At the LDA (VWN) level, trigonal RePtS$_{3}$Se (space group #156) shows a magnetization M of 0.13 μB/atom. At the DFT (r2SCAN) level, YTiPd6 (space group P4/mmm) shows a wavelength of the reflectance dip of 500 nm and a minimum reflectance of the dip of 52 %. According to r2SCAN with HSE06 band edges, a Mo interstitial in rhombohedral Y$_{6}$MoO$_{12}$ (space group #148) (remark: further charges may be stable) has a number of unpaired electrons in the +6 charge state of 0.00, a number of unpaired electrons in the +5 charge state of 1, a number of unpaired electrons in the +4 charge state of 0.00, a number of unpaired electrons in the +3 charge state of 1 and a number of unpaired electrons in the +2 charge state of 0.00. According to r2SCAN+rVV10, a film of ScS(100) on TlCl(100) has a d$_{min}$ (film–substrate) of 3.08 Å. At the hybrid DFT (HSE06) level, a Pb substitutional on Pd (site 3 of 3) in trigonal HfPd$_{3}$Te$_{7}$Se (space group #156) (1 in 9) (remark: doubtful: it includes the strain energy of another functional's geometry) shows an energy of substitution of 1.01 eV. At the DFT (r2SCAN) level, tetragonal ZnGaAlSe$_{4}$ (space group #82) shows a position of the strongest Raman peak of 140 cm⁻¹, a percentage of the total Raman spectral area in the strongest line of 64, a scattering efficiency of the strongest Raman line of 1900 ×10⁻⁹ per cm per sr, a differential Raman cross section per unit volume summed over all lines of 2900 ×10⁻⁹ per cm per sr and an average electronic contribution to the dielectric constant of 6.14. At the DFT (r2SCAN) level, monoclinic Nb$_{19}$Ge$_{5}$ (space group #10) shows a magnetization M of 0.00 μB/atom. According to DFT (r2SCAN), orthorhombic Hf$_{3}$Fe$_{2}$Ga$_{6}$ (space group #59) has a Fe-projected spin moment magnitude from a calculation with spin-orbit coupling of 2.54 μB. According to DD-r2SCANH, KLiNb2S6 (space group R3) has a calculated minimum direct band gap of 2.192 eV. According to DFT (r2SCAN), orthorhombic HfCrAl$_{4}$ (space group #51) has a volume per atom of 16.6 Å³ per atom. At the PET-MAD-S 1.6 (machine-learned potential) level, tetragonal Pd$_{2}$Cu$_{3}$ (space group #139) shows a ΔE$_{f}$ of -0.11 eV/atom. According to DFT (r2SCAN), hexagonal Nb$_{6}$NiAl$_{2}$ (space group #189) has a lightness in the CIE L*a*b* color space of 80, a CIE 1976 a* coordinate of 2, a CIE b* of 3 and a CIELAB chroma of 3. According to r2SCAN+U and HSE06, monoclinic ZnFeO(PO$_{4}$) (space group #9) has a largest longitudinal component of the piezoelectric stress tensor in any direction of 2.62 C/m², a maximum longitudinal piezoelectric strain constant of 18.0 pC/N, a largest piezoelectric shear constant d of 18.4 pC/N, a hydrostatic charge coefficient d$_{h}$ (absolute value) of 10.6 pC/N, an effective g$_{33}$ along the optimum direction of 70.1 mV m/N and a square of the maximum thickness-mode electromechanical coupling factor of 14.6 %. At the r2SCAN+rVV10 level, orthorhombic BaCaCdSe$_{3}$ (space group #63) shows a m$_{e}$*[100] of 0.26 m0, an effective electron mass in the c direction of 0.40 m0 and a conduction-band effective mass along b of 0.50 m0. Measurements on Li2O2 (P63/mmc) find a volume of 8.37 Å³/atom (diffraction). According to DFT (r2SCAN), orthorhombic dilithium peroxide (Li$_{2}$O$_{2}$) (space group #62) has a volume per atom of 8.1 Å³ per atom. At the r2SCAN+SOC level, rhombohedral Sc$_{4}$Ag$_{2}$HgAl (space group #166) (on the lattice of Sc4Ag2ZnAl) shows a near-Fermi-level density of states (DOS, window half-width ≈ 0.2 eV) of 0.695 states/eV per atom. According to DFT (r2SCAN), trigonal Rb$_{2}$Pb$_{2}$Si$_{2}$O$_{7}$ (space group #164) has an average Bader charge of Rb of 0.87 e, an average Bader charge of Pb of 1.27 e, an average Bader charge of Si of 3.31 e and an average Bader charge of O of -1.56 e. At the hybrid DFT (HSE06) level, rhombohedral B$_{3}$Al$_{2}$P$_{2}$Sb$_{3}$ (space group #160) shows a calculated minimum direct band gap of 2.074 eV and a directional harmonic mean hole mass ⟨1/m$_{h}$*⟩⁻¹ of 0.293 m0. According to r2SCAN+rVV10, triclinic C$_{15}$H$_{13}$FO$_{3}$S (space group #2) has a m$_{e}$*[100] of 1.5 m0. At the DFT (r2SCAN) level, a H–vacancy defect pair (H$_{\mathrm{i}}$–V$_{\mathrm{La}}$) in A-lanthanum sesquioxide (remark: the host may rearrange around v_La–H_i(0)) shows a transition level ε(0/2−) measured from the VBM of 0.65 eV. According to DFT (r2SCAN), tetragonal arsenic anhydride (at 300 K) has a lattice thermal conductivity (κ$_{l}$) along [100] of 3.3 W/(m K), a lattice contribution to the b-axis thermal conductivity of 3.3 W/(m K) and a lattice thermal conductivity along the c axis of 8.6 W/(m K). At the DFT-PBEsol level, tetragonal ordered AlP$_{0.2}$Sb$_{0.8}$ (space group #82) (at 3 GPa) shows a volume per atom of 26.0 Å³ per atom. According to HSEsol, the (100) tetragonal Sr$_{2}$Pt$_{4}$Si$_{3}$ surface (space group #119) (8.3 Å film) has an electron work function of 3.88 eV. According to DFT (r2SCAN), orthorhombic V$_{2}$Rh$_{3}$Cu (space group #65) has a principal EFG component V$_{zz}$ at the V site of -0.45 ×10²¹ V/m², an asymmetry parameter of the electric field gradient at V of 0.70, an absolute value of the nuclear quadrupole coupling constant of vanadium of 0.568 MHz, a highest-frequency V NQR line of 0.115 MHz, a principal EFG component V$_{zz}$ at the Cu site of 1.79 ×10²¹ V/m² and an asymmetry parameter of the electric field gradient at Cu of 0.96.